ZnIn2GeO6 (R3), -2.4% [0001] uniaxial strain / HSE06 / V/N: 11 Å³/atom
La2MgTiO6 (P21/c) / r2SCAN+rVV10 / V/N: 12 Å³/atom [observed: volume 12.10 Å³/atom (diffraction)]
Ag2SiO3 (Cmc2_1) / r2SCAN+rVV10 / V/N: 13 Å³/atom [observed: Ag2SiO3 (P212121): volume 13.35 Å³/atom (diffraction)]
La3GaO6 (Cmc2_1) / HSE06 / V/N: 16 Å³/atom
LaCuTa2O7Cl (P4/mmm) / r2SCAN / V/N: 15 Å³/atom
UCo2Ge2 (I4/mmm), +0.8% (001) biaxial strain / r2SCAN (remark: doubtful) / V/N: 16 Å³/atom [observed: unstrained UCo2Ge2 (I4/mmm): volume 15.81 Å³/atom (diffraction)]
MgZr3 (Pmmn) / SevenNet-l3i5 (machine-learned potential) / V/N: 23 Å³/atom
Ir5CoAl4 (P4/mmm) / PET-OMat-S (machine-learned potential) / V/N: 14 Å³/atom
LiMoO3 (Cc) / r2SCAN+U / V/N: 10 Å³/atom
CaCo2Si2 (I4/mmm) / r2SCAN / V/N: 15 Å³/atom
Cu2CdSnSeTe3 (Cm), -3% [010] uniaxial strain / LDA / V/N: 27 Å³/atom
MoSiGe (P3212), at 9 GPa / PET-OMat-S+D3(BJ) (machine-learned potential) / V/N: 13 Å³/atom
Ra2SrCaBr8 (C2/m), +1% [010] uniaxial strain / PBEsol / V/N: 35 Å³/atom
MgZn3Se2Te2 (Cmm2) / PET-OMat-S (machine-learned potential) / V/N: 28 Å³/atom
AgSbSe (C2/m) / HSE06 / V/N: 27 Å³/atom
BaB6 (Pm-3m) / r2SCAN / V/N: 11 Å³/atom [observed: volume 11.11 Å³/atom (diffraction)]